Computed values

- LaPrFeN₂ (space group Pnma): r2SCAN bulk modulus 118 GPa
- KTi₂Br₇ (space group P2₁/m): r2SCAN+U+rVV10 volume 29.7 Å³ per atom
- RbZnRuCl₆ (space group P312): r2SCAN+rVV10 net magnetic moment 0.11 μB per atom
- C₅H₉Br₄FeN₂ (space group P2₁): r2SCAN+rVV10 shifted to the HSE06 gap refractive index at 589 nm (at 30° from a) 1.84, refractive index at 589 nm (along b) 1.85, refractive index at 589 nm (at 30° from c) 1.88
- FeAsSe (space group Pmn21): r2SCAN electrons per atom (filled shells, Se 4p) 4.3, band centre from the Fermi level (filled shells, Se 4p) -4.55 eV
- Heusler MnCo₂Si (space group Fm-3m): LDA formation energy -0.43 eV per atom [observed: formation enthalpy = -169 kJ/mol (at 298 K, by direct synthesis calorimetry)]
- MnHfBr6 (space group R3): r2SCAN+rVV10 barrier to sliding 1.21 meV/Å², barrier to sliding, at the harder gap if there are two 1.21 meV/Å²
- Hf2MoB6 (space group P6/mmm): r2SCAN shear modulus 216 GPa, Young's modulus 512 GPa, Poisson ratio 0.18, density 10.1 g/cm³, hydrostatic bulk modulus 268 GPa, universal anisotropy index 0.18
- Ag₄TiTe₄ (space group I-42m), (110) in-plane biaxial strain of -4.5%: PBEsol volume 26.7 Å³ per atom
- La2Au6Ge3 (space group P-62m): r2SCAN volume 21.4 Å³ per atom
- TiMn₄Al (space group F-43m), (111) in-plane biaxial strain of -1.5%: vdW-DF-cx density of states within about 0.2 eV of the Fermi level 1.276 states/eV per atom, energy relative to the unstrained cell 6.229 meV/atom, mean in-plane stress, positive in tension -5.603 GPa
- Na₂UCl₆ (space group P4₂/mnm): r2SCAN+U mean Bader basin volume (Na) 9.5 Å³, mean Bader basin volume (U) 19.1 Å³, mean Bader basin volume (Cl) 36.1 Å³